Formula	Symmetry	Case	Functional	Mean atomic volume [Å^3/atom]	expt.
Ca2SnBr6	R-3m, no. 166	-	r2SCAN+rVV10	32.7	-
YBi5	Cmmm	-	r2SCAN+rVV10	30.4	-
MgCN2 (magnesium carbodiimide)	R-3m, no. 166	-	r2SCAN	10.9	-
PbB2SnO6	R-3, no. 148	-	LAK	12.4	-
PuS (plutonium monosulphide)	P63/mmc, no. 194	initial structure: wurtzite	SOGGA	25.3	PuS (Fm-3m): volume = 21.14 Å³/atom (diffraction)
Fe5CoPd2Ni2	P4/mmm, no. 123	+2% (001) biaxial strain	r2SCAN	12.5	-
Sc3CuZn3Si2	P-62m	-	PBEsol	15.8	-
Ni8Al3B	P422, no. 89	-	LDA	10.8	-
InBPAs	P3m1, no. 156	-	PET-OMAD-S (machine-learned potential)	19.1	-
PtAs2 (platinum diarsenide)	C2/c, no. 15	-	r2SCAN	20.1	PtAs2 (Pa-3): volume = 17.70 Å³/atom (diffraction)
anatase TiO2	I41/amd	+1.5% uniaxial strain along [100]	r2SCAN	11.4	unstrained TiO2 (I41/amd): volume = 11.37 Å³/atom (298 K, diffraction)
AlInTe3	R3m, no. 160	-	r2SCAN+D3(BJ)	31.6	-
HgPb3Se3Te	R3m	-	B1WC	30.0	-
In5NP3As	R3m, no. 160	-	MACE-MPA-0 (machine-learned potential)	24.9	-
GaAlB3N5	R3m	-	HSE06	7.8	-
NiGePoO	P4/nmm, no. 129	-	r2SCAN+rVV10	18.8	-